Measurements on CuC4N6 (Pnnm) find an ordered moment of 1.05 μB (powder, for Cu). At the HSE06 level, CuC₄N₆ (No. 136) shows a largest on-site spin moment of 0.759 μB.
According to PBE0, full-Heusler Ni2HfSn (Fm-3m) has a formation energy from the elements of -0.6 eV per atom.
At the r2SCAN, with independent particles level, D011 NiAl₃ shows an Im(ñ) of the film at 193 nm of 2.39, a 193 nm refractive index (RI) of the film of 0.81 and a thickness giving an optical density (OD) of 3 at a wavelength of 193 nm of 48 nm.
According to r²SCAN, ScHfPtZn (No. 216) has a D(E_F) with spin-orbit interaction of 0.80 per eV per atom and a spin-orbit-corrected cohesive energy E_coh of 4.89 eV per atom.
At the r2SCAN+rVV10 level, Ag₃Ge₄Te₈ (No. 12) shows a DOS-weighted average of E − E_F over occupied Te 5s states of -11.26 eV, a tellurium 5p occupation number per atom of 4.3 and a DOS-weighted average of E − E_F over occupied Te 5p states of -2.84 eV.
According to r²SCAN, ScTi₂TaC₄ (No. 139) has a mean atomic volume of 11 Å³/atom.
At the r²SCAN level, Sc₅Pd₆Zn (No. 71) shows a Fermi-level DOS projected onto Sc 3d orbitals (per eV per Sc atom) of 0.63, a Fermi-level DOS projected onto Pd 4d orbitals (per eV per Pd atom) of 0.17 and a Fermi-level DOS projected onto Zn 3d orbitals (per eV per Zn atom) of 0.006.
According to PBEsol, Pd₅Sn₇ (No. 107) has a N(E) within ~0.4 eV of E_F of 0.387 states/eV per atom, a Hill shear modulus of 33.44 GPa, an aggregate Young's modulus Y (VRH) of 90.62 GPa, an elastic constant C11 of 159.2 GPa, an elastic constant C12 of 86.33 GPa and an elastic constant C13 of 75.66 GPa.
According to r2SCAN+rVV10, Pnma SrZrO3(101) on P42/nmc HfO2(001) has a work of separation of 1.81 J/m2, a shortest interatomic distance across the interface of 2.00 Å and an interface dipole of -0.862 eV.
According to HSE06, Mg₂LaAs₂ (No. 164) has a min. optical phonon freq. at Γ (imag. as negative) of 120.8 1/cm.
According to r2SCAN+rVV10, YPSe₂S₂ (No. 2) (at 600 K) has a third- to second-order force ratio F_3/F_2 in percent at classical thermal displacements of 24, a percentage contribution of four-phonon processes to the scattering of heat-carrying phonons of 13 and an off-diagonal contribution to lattice thermal conductivity in percent of 14.
At the PET-OMAD-S (machine-learned potential) level, SrMg₂PAs (No. 107) shows a min. optical phonon freq. at Γ (imag. as negative) of 54.64 1/cm.
At the r2SCAN+rVV10 level, C4H12I5N (C2/c) shows an average Bader volume of C of 9.3 Å^3, an average Bader volume of H of 6.5 Å^3, an average Bader volume of N of 7.3 Å^3 and an average Bader volume of I of 47.3 Å^3.
According to r²SCAN, Y₂RuO₆ (No. 14) has an yttrium 4d occupation number per atom of 1.1, an occupied Y 4d band centre relative to the VBM of -3.17 eV, a ruthenium 4d occupation number per atom of 5.4, an occupied Ru 4d band centre relative to the VBM of -4.82 eV, an oxygen 2p occupation number per atom of 4.8 and an occupied O 2p band centre relative to the VBM of -2.56 eV.
At the r2SCAN+rVV10 with HSE06 band edges level, a Se self-interstitial in rock salt PbSe (No. 225) (in the growth that favours it most) shows an E_form at the VBM (q = +2) of 2.18 eV, an E_form at the VBM (q = +1) of 2.00 eV, an E_form at the VBM (q = 0) of 1.87 eV and an E_form at the VBM (q = -2) of 3.60 eV.
At the r²SCAN level, MnCo₂Ga₈ (No. 123) shows a mean atomic volume of 16 Å³/atom.
At the r²SCAN level, MgAu₆Zn₆ (No. 191) shows a magnesium electric field gradient (V_zz) of 0.34 ×10²¹ V/m², a η_Q(Mg) of 0.00, a magnitude of the Mg quadrupole coupling constant of 1.63 MHz, a max. NQR freq. (Mg) of 0.490 MHz, a zinc electric field gradient (V_zz) of 2.50 ×10²¹ V/m² and a η_Q(Zn) of 0.04.
At the r²SCAN level, Ba2Pd2Zn (C2/c) shows a rigidity modulus of 15.4 GPa, an E-modulus of 41.4 GPa, a Poisson's ratio (μ) of 0.34, a density of 6.95 g cm⁻³, a bulk modulus of 42.8 GPa and a universal anisotropy factor A_U of 0.52.
At the r2SCAN+rVV10 level, CuBe₂GaTe₄(102) surface (No. 121) shows a surface energy of 0.5 J/m2.
At the r²SCAN level, Zr₂Ni₃Al (No. 194) shows a rigidity modulus of 74.3 GPa, an E-modulus of 193 GPa, a Poisson's ratio (μ) of 0.30, a density of 7.36 g cm⁻³, a bulk modulus of 159 GPa and a universal anisotropy factor A_U of 0.70.
According to r2SCAN+D3(BJ), Mo₂ReSSe₅ (No. 8) (-1.6% biaxial strain in the (001) plane) has a maximum first-shell S–neighbour separation r_max of 2.384 Å and an ε_⊥ (normal to the (001) plane) of 1.199 %.
According to r2SCAN+rVV10, Mo₃B₂(100)/BiO₂(111̄) has a shortest interatomic distance across the interface of 1.74 Å and an interface dipole of -1.29 eV.
According to r²SCAN, V3S4 (P63/m) (at 600 K) has a lattice contribution to the thermal conductivity of 2.6 W/(m K), an isotopically pure lattice thermal conductivity of 2.6 W/(m K), a lattice thermal conductivity of a polycrystal with 100 nm grains of 2.1 W/(m K), a lattice thermal diffusivity of 1.2 mm²/s, a volumetric heat capacity at constant volume of 2.18 MJ/(m³ K) and an anharmonic phonon linewidth as a percentage of phonon frequency (weighted by heat capacity) of 2.8.
At the r2SCAN+rVV10 level, K₂HgO₂(001)/SrO(100) shows a work of separation of 0.262 J/m2, a shortest interatomic distance across the interface of 2.89 Å and an interface dipole of -0.551 eV.
At the r2SCAN+U level, AgNiPdO4 (Imma) shows a rigidity modulus of 24.3 GPa, an E-modulus of 69.3 GPa, a Poisson's ratio (μ) of 0.42, a density of 6.86 g cm⁻³ and a bulk modulus of 145 GPa.
According to r2SCAN+rVV10, Sc₂(CN₂)₃ (No. 167) has a B_0 of 87 GPa.
According to r2SCAN+rVV10, K₂SnS₂ (No. 14) has a mean atomic volume of 31 Å³/atom.
According to OFR2, Ba₂SrTi₃O₉ (No. 156) has an effective mass of electrons of 0.83 mₑ.
According to r2SCAN with HSE06 band edges, Nb on BP(110) (remark: this method failed a lab check: a barrier's change between two contacts on one III–V crystal; this method failed a lab check: a barrier's change between two nitrides or other such compounds on Si or Ge) has an n-SBH of 1.00 eV and a p-SBH of 0.95 eV.
At the PBEsol+SOC level, Cr5AlSi4 (P4/mmm) shows a N(E) within ~0.2 eV of E_F of 0.947 states/eV per atom, a largest on-site spin moment of 1.959 μB and a magnitude of the largest atomic orbital magnetic moment of 0.009 μB.
At the r2SCAN+rVV10 level, (N₂H₆)Br₂·2H₂O (No. 14) shows an electron effective mass along an axis tilted 6 degrees from [101̄] of 1.4 mₑ and an electron effective mass perpendicular to that direction of 0.41 mₑ.
At the r²SCAN level, Ni₂GaSbO₆ (No. 146) shows a largest local moment of 1.62 μB, a saturation magnetization of 0.00 T and a lowest energy among non-FM spin configurations, referenced to FM of -17 meV per magnetic atom.